Q: What does Boltzmann equation in r2SCAN+rVV10 give for AgAlTe₂ (silver aluminum ditelluride) (No. 122) (temperature: 300)?
A: The average lattice thermal conductivity at 300 K from the Boltzmann transport equation with r2SCAN is 1.52 W/m-K, the lowest directional κL at 300 K (r2SCAN, phonon BTE) is 1.43 W/m-K, the highest-to-lowest directional ratio of lattice thermal conductivity κl at 300 K obtained by solving the BTE with r2SCAN force constants is 1.10, the mean phonon Γ/ω at 300 K (r2SCAN BTE) is 2.71 % and the proportion of κL due to wave-like phonon tunnelling at 300 K (Boltzmann equation, r2SCAN) is 5.59 %.

Q: What does Boltzmann equation in r2SCAN give for BeAl₂GeN₄ (No. 31) (temperature: 300, grain: 20)?
A: The average lattice thermal conductivity at 300 K from the Boltzmann transport equation with r2SCAN is 77.40 W/m-K, the lowest directional κL at 300 K (r2SCAN, phonon BTE) is 74.84 W/m-K, the highest-to-lowest directional ratio of lattice thermal conductivity κl at 300 K obtained by solving the BTE with r2SCAN force constants is 1.05, the mean phonon Γ/ω at 300 K (r2SCAN BTE) is 0.27 %, the proportion of κL due to wave-like phonon tunnelling at 300 K (Boltzmann equation, r2SCAN) is 0.24 % and the r²SCAN κl,avg at T = 300 K and grain size d = 20 nm is 11.0 W/m-K.

Task: estimate the Boltzmann equation in r2SCAN result for cubic strontium disilicide (temperature: 300) (remark: without scattering by electrons).
Answer: average lattice thermal conductivity at 300 K from the Boltzmann transport equation with r2SCAN 3.09 W/m-K, lowest directional κL at 300 K (r2SCAN, phonon BTE) 3.09 W/m-K and highest-to-lowest directional ratio of lattice thermal conductivity κl at 300 K obtained by solving the BTE with r2SCAN force constants 1.00
When it is measured, the thermal conductivity is 5.1 W/(m K) (polycrystal, 295 K, less the electrons' part, heat-pulse method).

Task: estimate the Boltzmann equation in r2SCAN+rVV10 result for LiBeP (No. 186) (temperature: 300, grain: 20).
Answer: average lattice thermal conductivity at 300 K from the Boltzmann transport equation with r2SCAN 12.07 W/m-K, lowest directional κL at 300 K (r2SCAN, phonon BTE) 11.81 W/m-K, highest-to-lowest directional ratio of lattice thermal conductivity κl at 300 K obtained by solving the BTE with r2SCAN force constants 1.03, mean phonon Γ/ω at 300 K (r2SCAN BTE) 1.46 %, proportion of κL due to wave-like phonon tunnelling at 300 K (Boltzmann equation, r2SCAN) 2.29 % and orientationally averaged lattice contribution to the thermal conductivity for a crystallite size of 20 nm at 300 K (vdW-corrected r2SCAN) 6.1 W/m-K

Task: estimate the Boltzmann equation in r2SCAN+rVV10 result for HgSe₂ (No. 152) (temperature: 300).
Answer: average lattice thermal conductivity at 300 K from the Boltzmann transport equation with r2SCAN 0.88 W/m-K, lowest directional κL at 300 K (r2SCAN, phonon BTE) 0.75 W/m-K, highest-to-lowest directional ratio of lattice thermal conductivity κl at 300 K obtained by solving the BTE with r2SCAN force constants 1.56, mean phonon Γ/ω at 300 K (r2SCAN BTE) 2.98 % and proportion of κL due to wave-like phonon tunnelling at 300 K (Boltzmann equation, r2SCAN) 8.51 %

Task: estimate the Boltzmann equation in r2SCAN result for behierite (tantalum orthoborate) (temperature: 300, grain: 1000).
Answer: average lattice thermal conductivity at 300 K from the Boltzmann transport equation with r2SCAN 46.11 W/m-K, lowest directional κL at 300 K (r2SCAN, phonon BTE) 43.19 W/m-K, highest-to-lowest directional ratio of lattice thermal conductivity κl at 300 K obtained by solving the BTE with r2SCAN force constants 1.20, mean phonon Γ/ω at 300 K (r2SCAN BTE) 0.60 %, proportion of κL due to wave-like phonon tunnelling at 300 K (Boltzmann equation, r2SCAN) 1.00 % and orientationally averaged lattice thermal conductivity κ_lat for 1000 nm grains at 300 K from the Boltzmann transport equation with r2SCAN 35.21 W/m-K

Q: What does Boltzmann equation in r2SCAN+rVV10 give for ordered Mg₀.₅Zn₀.₅S (No. 115) (temperature: 300)?
A: The average lattice thermal conductivity at 300 K from the Boltzmann transport equation with r2SCAN is 17.84 W/m-K, the lattice thermal conductivity along the least conductive direction at 300 K (dispersion-corrected r2SCAN) is 15.4 W/m-K, the highest-to-lowest directional ratio of lattice thermal conductivity κl at 300 K obtained by solving the BTE with r2SCAN force constants is 1.23, the mean phonon Γ/ω at 300 K (r2SCAN BTE) is 1.00 % and the proportion of κL due to wave-like phonon tunnelling at 300 K (Boltzmann equation, r2SCAN) is 0.54 %.

Task: estimate the Boltzmann equation in r2SCAN result for MgGa₂GeN₄ (No. 31) (temperature: 300).
Answer: average lattice thermal conductivity at 300 K from the Boltzmann transport equation with r2SCAN 93.22 W/m-K, smallest principal value of the lattice thermal conductivity tensor at 300 K calculated with the r²SCAN functional 89.9 W/m-K, highest-to-lowest directional ratio of lattice thermal conductivity κl at 300 K obtained by solving the BTE with r2SCAN force constants 1.09, mean phonon Γ/ω at 300 K (r2SCAN BTE) 0.44 % and proportion of κL due to wave-like phonon tunnelling at 300 K (Boltzmann equation, r2SCAN) 0.17 %